Calculated properties

| Crystal | Space group | Case | Functional | Remark | Result | experimental value |
|---|---|---|---|---|---|---|
| monoclinic Ag₃Ni₂F₇ | Cm, #8 | start: HSE06 | spin-polarised G₀W₀@HSE06 (with PBE+U's spin-orbit coupling added) | - | fundamental gap from one-shot GW on top of HSE06 including spin–orbit effects 4.57 eV; conduction band edge spin splitting (HSE06+G0W0 with SOC) 0.00 eV; E(lowest empty d) − E_CBM (G₀W₀/HSE06 + SOC) 2.51 eV | - |
| LiMn2O4 | P2/m | - | r²SCAN+U | - | formation energy -2.0 eV/atom | LiMn2O4 (Fd-3m): formation enthalpy -1381 kJ/mol (298 K) |
| marcasite-type RuAs₂ | Pnnm, #58 | - | HSE06@PBE | doubtful: the step to a band edge, which was taken from another method's bands, may not hold here | calculated energy gap 1.0 eV | band gap 0.69 eV (powder, temperature-dependent resistivity) |
| tetragonal Li₂OsF₆ | P4₂/mnm, #136 | - | r²SCAN | - | ρ_calc 5.39 g cm⁻³; formation energy ΔE_cp relative to the most competing phases 29 meV per atom; cohesive energy 4.34 eV/atom | - |